Values from experiment

| composition | unit-cell volume, lab-measured |
|---|---|
| PbFe12O19 (β, hexagonal, P63/mmc, Z = 2) | 689.3 Å³, or 10.77 Å³ per atom |
| H4C4N2O3 (P212121, 52 atoms per cell, 168 K, diffraction) | 519.3 Å³, or 9.99 Å³ per atom |
| Eu2PBr (anti-NaFeO2 type, R-3m, hexagonal axes, Z = 3) | 364.7 Å³, or 30.39 Å³ per atom |
| Ti2O3 (R-3c, hexagonal axes, Z = 6) | 316.9 Å³, or 10.56 Å³ per atom |
| LiRhO2 (CsCl2I type, R-3m, hexagonal axes, 12 atoms per cell) | 112.9 Å³, or 9.41 Å³ per atom |
| C5H6N (P21/c, 48 atoms per cell, 298 K, diffraction) | 445.5 Å³, or 9.28 Å³ per atom |
| SnS2 (hexagonal, P-3m1, 3 atoms per cell) | 67.99 Å³, or 22.66 Å³ per atom |
| Ca3TaGa3Si2O14 (P321, Z = 1, 293 K, diffraction) | 283.8 Å³, or 12.34 Å³ per atom |
| Er2CoGa8 (tetragonal Ho2CoGa8-type, P4/mmm, Z = 1, 0.3 K, neutron powder diffraction) | 193.2 Å³, or 17.57 Å³ per atom |
| ThRh2 (P63/mmc, Z = 2, diffraction) | 108.5 Å³, or 18.09 Å³ per atom |
| KB3H3 (Fm-3m, 56 atoms per cell, diffraction) | 690.6 Å³, or 12.33 Å³ per atom |
| Dy3Ni6Ga2 (Ce3Ni6Si2 type, Im-3m, 44 atoms per cell) | 696 Å³, or 15.82 Å³ per atom |
| Ta4Se9I8 (Pna21, 84 atoms per cell, 293 K, diffraction) | 2777 Å³, or 33.06 Å³ per atom |
| C4H15O12N9 (P-1, 80 atoms per cell, 173 K, diffraction) | 709.9 Å³, or 8.87 Å³ per atom |
| Ag5Zn8 (cubic, I-43m, Z = 4) | 817.1 Å³, or 15.71 Å³ per atom |
| ZnSb2O6 (ordoñezite, P42/mnm, 18 atoms per cell) | 201.5 Å³, or 11.20 Å³ per atom |